Simulation summary

HSE06 predicts that V3SBr4Cl3 [Cm] has a calculated band gap of 2.38 eV.
HSE06@PBE gives the magnesium zinc oxide MgZn7O8 [Cm] ((100) in-plane biaxial strain of +1.6%) a calculated band gap of 2.77 eV.
HSE06+D3(BJ) predicts that Mo2ReSSe5 [Cm] has a calculated band gap of 0.00 eV.
r²SCAN gives rhombohedral Y2Fe17 [R-3m] a calculated band gap of 0.00 eV.
HSE06 gives CH3NH3C4H5O6 [P1] a calculated band gap of 6.10 eV.
HSE06 gives the Au-Zn-Tl compound Au8Zn2Tl [C2/m] a calculated band gap of 0.00 eV.
HSE06 gives MgSn2Se2Te [P3m1] (remark: doubtful) a calculated band gap of 0.22 eV.
revM06 predicts that GaAl5P5As [P3m1] has a calculated band gap of 3.22 eV.
vdW-DF3-opt2 predicts that trilithium nitride (Li3N) [P6/mmm] has a calculated band gap of 1.15 eV. Measurements on it find a band gap of 2.2 eV (300 K).
HSE06 predicts that the barium vanadium fluoride Ba2V2F11 [P32] has a calculated band gap of 1.91 eV.
r²SCAN predicts that the Mg-Pd-Sn compound Mg2Pd3Sn [Cmmm] has a calculated band gap of 0.00 eV.
HSE06 predicts that TiCoGe [Pnma] has a calculated band gap of 0.00 eV.
HISS predicts that the Cd4HgS4Se (010) surface [Cm] (thickness t = 8.3 Å) has a calculated band gap of 2.67 eV.
PBEsol gives AuNi2 [I4/mmm] a calculated band gap of 0.00 eV.
LDA gives W2V2S5Te3 [Pm] (-1.5% biaxial strain in the (100) plane) a calculated band gap of 0.00 eV.
HSE06 gives yttrium monobismuthide (YBi) [P63/mmc] a calculated band gap of 0.00 eV. Experimentally, YBi (Fm-3m) has a band gap of 0 eV (metallic, no gap).
LDA (VWN) predicts that GeAs2Te4 [R-3m] has a calculated band gap of 0.22 eV.
r²SCAN+rVV10 predicts that Be3PoTe2 [P3m1] has a calculated band gap of 1.98 eV.
PBE+D3 predicts that the barium yttrium indium selenide Ba2YInSe5 [Cmc21] has a calculated band gap of 1.13 eV. In experiments on Ba2YInSe5 (Cmc21), the band gap is 2.31 eV (powder, diffuse reflectance).
PBE0 gives cotunnite-type strontium dihydride a calculated band gap of 4.86 eV.
HSE06 predicts that the niobium cobalt silicide NbCo3Si4 [R3] has a calculated band gap of 0.00 eV.
r²SCAN+rVV10 predicts that Ca4Te3Se [Cmmm] has a calculated band gap of 1.86 eV.
HSE06 predicts that the (0001) face of Cu-In compound Cu3In2 [P-3m1] (thickness t = 10.8 Å) has a calculated band gap of 0.00 eV.
PBEsol predicts that CuNi2Sn [P4/mmm] has a calculated band gap of 0.00 eV.